formula; space group; system; theory; remark; volume [Å^3/atom]; experimental value
Na₆O₆Pu; R3̄; -; DFT (r2SCAN); -; 13.8; -
Cr₄Cu₃LuO₁₂; Im3̄; -; DFT (r2SCAN); doubtful; 9.4; -
F-O₇Si₂Sm₂; -; -; DFT (r2SCAN); -; 13.5; O7Si2Sm2 (P41): volume 12.43 Å³/atom (diffraction)
Ba₃InPd; C2/m; -; DFT (r2SCAN); -; 41.2; -
CsSc₃Te₅; C2/m; -; r2SCAN+rVV10; -; 32.8; -
CuPdZr₂; P4/mmm; -; DFT-PBEsol; -; 17.4; -
zinc-blende CoN; -; -4.5% [110] uniaxial strain; DFT (LDA); -; 8.9; -
AgBr₄CaNa; Imma; -; r2SCAN+rVV10; -; 29.9; -
BrClMg₂S₄Sb₂; Cm; -; MACE-MPA-0 (machine-learned potential); -; 23.8; -
MnO₂Zn; Pmn2₁; -; DFT (r2SCAN); -; 12.4; -
C₃SnTi₄; R3̄m; -; DFT (r2SCAN); -; 12.6; -
Ba₄F₁₀K; I4/m; -; DFT (r2SCAN); -; 19.8; -
CaAlBr6; Fm-3m; -; DFT (LDA); -; 35.4; -
WAl5; R32; +1% biaxial strain in the (10-10) plane; r2SCAN+SOC; -; 15.3; -
Au₄MgSn₂Sr; R3̄m; -; DFT (r2SCAN); -; 22.4; -
Ag₃S₄Ti; P4̄3m; -; r2SCAN+rVV10; -; 26.6; -
Nb₄Si₃W; I4/mcm; -; DFT (r2SCAN); -; 15.7; -
natrotantite (Na₂O₁₁Ta₄); -; -; hybrid DFT (HSE06); -; 11.9; volume 11.99 Å³/atom (diffraction)
Bi₂GeS; I4̄2d; -; SG4; doubtful: it relaxed to a cell whose proportions differ from the given one's by over 8%; 32.0; -
AlO₃Y; Imma; -; vdW-DF3-opt1; -; 10.1; AlO3Y (P63/mmc): volume 12.34 Å³/atom (diffraction)
AgCuSnZr; F4̄3m; -; DFT-PBEsol; -; 17.8; -
Sc₅Zr₄; I4/mmm; -; DFT (r2SCAN); -; 24.2; -
Cd₂FeO₆Pu; R3̄; -; r2SCAN+U; -; 12.8; -
La₁₀Sb₃Te₃; P6̄2m; -; r2SCAN+rVV10; -; 32.3; -
CF₅NS₂; P1̄; under 3 GPa; MACE-MPA-0+D3(BJ) (machine-learned potential); -; 12.7; CF5NS2 (P-1) at ambient pressure: volume 15.72 Å³/atom (diffraction)
AlPRb; C2/m; -; DFT (LDA); -; 24.2; -
Li5Fe3(PO4)4; P21/c; -; r2SCAN+U; -; 10.3; -
H₂ILaO₂; P2₁/m; -; DFT (r2SCAN); -; 15.8; -
AsS₂Sb₂; C2/m; -; DFT (LDA); -; 22.9; volume 24.04 Å³/atom (diffraction)
GaGe₃Ir₄Sr₂; P4̄m2; -; DFT (r2SCAN); -; 18.8; -
AlLaOP₂Zn; R3m; -; hybrid DFT (HSE06); -; 19.4; -
tetragonal BaMoO₄; -; -; optPBE-vdW; -; 17.2; volume 16.67 Å³/atom (298 K, diffraction)